Computed values

monoclinic TlSnIF₂ (P2₁/m), 119Sn Mössbauer spectrum
functional: r²SCAN+rVV10
Sn isomer shift relative to CaSnO₃ or SnO₂: 3.59 mm/s
Mössbauer quadrupole splitting of tin: 2.02 mm/s
tin electric field gradient (Vzz): -24.0 ×10²¹ V/m²
EFG asymmetry parameter η at the Sn site: 0.29

Sc3N2S (P63/mmc)
functional: DFT (r2SCAN)
daylight transmittance of a 10 nm film: 79 %
hyperbolic window width: 0.68 eV
mean imaginary part of the interband dielectric function from 800 to 2500 nm: 9.7

Y6WO12 (R-3), neutral W vacancy, W-rich
functional: DFT (r2SCAN)
unrelaxed formation energy E_f: 19.63 eV
change in total magnetic moment: 0.0 μB

triclinic CaCo₂(PO₄)₂ (P-1)
functional: r²SCAN+U
calcium electric field gradient (Vzz): -1.82 ×10²¹ V/m²
EFG asymmetry parameter η at the Ca site: 0.81
absolute value of eQV_zz/h at the calcium nucleus: 1.80 MHz
frequency of the uppermost Ca NQR line: 0.359 MHz

(101) monoclinic In₂₃NbSb₈S₄₈ surface (Pm)
functional: DFT (r2SCAN)
remark: may be polar
surface energy σ: 0.15 J/m2

tetragonal Tl₆SI₄ (P4/mnc)
functional: r²SCAN+rVV10
calculated direct gap Eg^dir: 1.75 eV
calculated E_gap with SO coupling: 1.51 eV
experimental value: band gap = 2.04 eV (direct), band gap = 2.04 eV

LaAuGa6 (P4/mmm)
functional: DFT (r2SCAN)
B0: 83 GPa

cubic ScNi₄Sn (F-43m)
functional: DFT (r2SCAN)
Tc with μ* = 0.10: 0.46 K
Tc with μ* = 0.16: 0.00 K

triclinic BiSb₃S₄Br₄ (P1)
functional: HSE06+D3(BJ)
calculated band-gap energy: 2.06 eV

hexagonal Ti₅Ge (P-62m)
functional: DFT (r2SCAN)
d(log moment)/d(log volume): 9.44
hydrostatic bulk modulus: 122 GPa

rhombohedral TlBi(SeO₄)₂ (R-3)
functional: r²SCAN shifted to the HSE06 gap
n∞: 1.92
high-frequency dielectric constant: 3.68
refractive index at 589 nm: 1.96
double refraction at long wavelengths: 0.017
birefringence (λ = 589 nm): 0.018
Abbe coefficient: 28

BaEr2CuO5 (Pnma)
functional: B3LYP
cell parameter a: 12.170 Å
length of lattice vector b: 5.669 Å
length of lattice vector c: 7.208 Å
experimental value: a = 12.142, b = 5.646, c = 7.107 Å (diffraction, on the paper's own axes)

(0001) hexagonal Ba₃(BO₃)P surface (P6₃/mmc), half a layer of P termination above Ba, from the bulk band edges
functional: hybrid DFT (HSE06)
conduction band minimum below the vacuum level: 2.32 eV

monoclinic K₂MoF₅ (C2/c)
functional: hybrid DFT (HSE06)
largest absolute integrated magnetization in any Mo atomic sphere: 1.73 μB

CaPd5Si3 (Pnma)
functional: DFT (r2SCAN)
unscreened plasma frequency: 3.39 eV
root mean square (RMS) electron velocity on the Fermi surface: 4.43 ×10⁵ m/s
electrical resistivity times electron MFP: 20.5 ×10⁻¹⁶ Ω m²
plasma frequency along the direction where it is lowest: 2.43 eV
ωp,max: 3.93 eV
resistivity scaling figure of merit ρλ for the best axis: 15.3 ×10⁻¹⁶ Ω m²

triclinic C₁₀H₁₂N₂O₈S₂ (P-1)
functional: r²SCAN with spin–orbit coupling
valence-band spin splitting Δv: 0.00 meV
spin-splitting parameter α of the valence band: 0.00 eV Å
energy separation of the spin-split conduction bands: 0.00 meV
conduction-band spin-splitting coefficient α: 0.00 eV Å